## GdYO3 [P3m1]
PBE0 results
largest spin moment on one atom: 6.842 μB

## CrBr₂Cl, nanosheet
PBE+rVV10L+U results
largest spin moment on one atom: 3.044 μB

## BaEu2MoO6 [Fm-3m]
PBE+U results
largest spin moment on one atom: 6.740 μB

## rhombohedral lanthanum ferrite
PBEsol results
largest spin moment on one atom: 3.918 μB
measured: LaFeO3 (Pnma): ordered moment 3.77 μB (powder, for Fe, time-of-flight neutron diffraction)

## Ge₂₃AsSi₈ [P3m1]
r²SCAN results
remark: doubtful
largest spin moment on one atom: 0.001 μB

## cesium hexachlororhenate [Fm3̄m], neutral Re vacancy, 36-atom cell
HSE06 results
largest spin moment on one atom: 1.311 μB

## SrCr₃Mn₄O₁₂ [Im3̄]
r²SCAN results
largest spin moment on one atom: 3.580 μB

## ZrNb2Co9 [I4/mmm]
PBE results
largest spin moment on one atom: 1.070 μB

## ReWS₃Se [P3m1]
LDA results
largest spin moment on one atom: 0.000 μB

## Sr2NiP2O8 [C2/m]
PBE+U results
largest spin moment on one atom: 1.800 μB

## potassium vanadium trifluoride [Pm3̄m], on the lattice of KMgF3
PBE+U results
largest spin moment on one atom: 2.594 μB

## K₂RbCl₃ [I4/mmm], substitutional S impurity at the Cl site (next to 2 K and 4 Rb), 1 in 15
PBEsol results
remark: doubtful
largest spin moment on one atom: 0.765 μB